DFT results

YMnFeGe2 (I-4m2), -0.75% biaxial strain in the (001) plane by DFT (r2SCAN) -> magnetization M 1.18 μB/atom
VP₂O₇ (P2₁2₁2₁) by DFT (r2SCAN) -> magnetization M 0.10 μB/atom
RuO(NO₃)₂ (P2₁/c) by r2SCAN+rVV10 -> magnetization M 0.00 μB/atom
Ti₅AlPb₂ (I4/mcm) by DFT (r2SCAN) (remark: the magnetic order is undecided) -> magnetization M 0.00 μB/atom
Fe₂CoGe (P4/mmm) by DFT (r2SCAN) -> magnetization M 1.82 μB/atom [measured: Fe2CoGe (F-43m): saturation moment per atom 1.35 μB (polycrystal, 5 K, SQUID magnetometry at 5 T)]
Mn₄PdPt (Amm2), on the lattice of Mn4PdNi by TASK -> magnetization M 2.42 μB/atom
HfTi₂CuN (P4/mmm) by DFT (r2SCAN) -> magnetization M 0.00 μB/atom
SC16 gallium arsenide (Pa-3) by DFT (r2SCAN) -> magnetization M 0.00 μB/atom
Gd₂Cu₂S₅ (P4₂/m) by DFT (r2SCAN) -> magnetization M 1.52 μB/atom
Y₃Co₃Zn (Cmcm) by DFT (r2SCAN) -> magnetization M 0.00 μB/atom
Nb₂Ir₅Mn (Amm2) by vdW-DF-cx -> magnetization M 0.29 μB/atom
LaVI₅O₁₆ (P2₁/c) by B3LYP -> magnetization M 0.04 μB/atom
SrCuAtO₆ (P312) by DFT (r2SCAN) -> magnetization M 0.00 μB/atom
TaNi₃Ir₄ (I4/mmm) by DFT (r2SCAN) -> magnetization M 0.16 μB/atom
Y₂Co₃Al₉ (C2/c) by DFT (r2SCAN) -> magnetization M 0.00 μB/atom
cerium gallate (Pnma) by r2SCAN+U -> magnetization M 0.20 μB/atom
O′3-type Na₃Co₂SbO₆ by r2SCAN+U -> magnetization M 0.50 μB/atom
Mg₃Mo (P4/nmm) by DFT (r2SCAN) -> magnetization M 0.00 μB/atom
Ti₂NbZn (I4/mmm) by DFT (r2SCAN) (remark: the magnetic order is undecided) -> magnetization M 0.17 μB/atom
YZr₃O₃N₃ (I2₁3) by DFT (r2SCAN) -> magnetization M 0.00 μB/atom
Pt₂TiO₆ (P4₂/mnm) by r2SCAN+U -> magnetization M 0.00 μB/atom
ZnIn₂₂SnO₃₂ (P-42m) by r2SCAN+rVV10 -> magnetization M 0.00 μB/atom
RhPd₂Ag (P4/mmm) by DFT (r2SCAN) -> magnetization M 0.48 μB/atom
W₂CuGaAl₄ (Pmm2) by DFT (r2SCAN) -> magnetization M 0.00 μB/atom
SrRu₂O₄ (I4₁md) by DFT (r2SCAN) -> magnetization M 0.00 μB/atom
NaZn₃Ga₂ (P6/mmm) by DFT (r2SCAN) -> magnetization M 0.00 μB/atom
Sr₄Ru₆O₁₈F (I23) by DFT (r2SCAN) -> magnetization M 0.00 μB/atom
Mn7PtN2 (P4/mmm) by DFT (r2SCAN) -> magnetization M 0.00 μB/atom
In2O2F (Ibca) by r2SCAN+rVV10 -> magnetization M 0.00 μB/atom
Pb₂TiO₅ (Ima2) by r2SCAN+rVV10 -> magnetization M 0.00 μB/atom
Sr₄PtO₆ (R-3c) by DFT (r2SCAN) -> magnetization M 0.00 μB/atom
Hg₇Cd₈PtTe₈S₈ (P1) by r2SCAN+rVV10 -> magnetization M 0.00 μB/atom